[DFT (r2SCAN)] orthorhombic Mn1 Ni2 Pt3 [Cmmm], (131) facet: O adsorption energy (r2SCAN) = 0.30 eV
[hybrid DFT (HSE06)] rhombohedral Ho2 I2 Si1 [R-3m] (remark: 4f levels left out): calculated direct gap Eg^dir = 0.82 eV
[DFT (r2SCAN)] C15 ZrCo2 [Fd-3m]: interband ε2 at 3 eV = 20, interband ε2 at 5 eV = 8.5
[DFT (r2SCAN)] hexagonal Co1 Rh3 [P6₃/mmc]: minimum Co–Rh interatomic distance = 2.63 angstrom
[DD-RSH-CAM] orthorhombic B4 O7 Pb1 [Pmn2₁], Pb-site Tl: (+/0) donor level above the valence band = 1.66 eV, donor ionization energy (+/0) = 5.21 eV, acceptor ionization energy (0/-) = 2.35 eV, (0/-) acceptor level below the conduction band = 4.52 eV
[DFT-PBEsol] monoclinic ordered MgCd₂Al₀.₅Ga₀.₅ [C2/m], 2/2 superlattice: volume per atom = 20 Å3/atom
[r2SCAN with HSE06 band edges] wurtzite BP, P-site C: acceptor ionization energy (0/-) = 0.08 eV, (0/-) acceptor level below the conduction band = 1.63 eV
[Tersoff (force field)] SC16 GaAs [Pa-3], under uniaxial strain of +2% in the [001] direction: volume per atom = 21 Å3/atom [experiment: unstrained GaAs (F-43m): volume = 22.59 Å³/atom (diffraction)]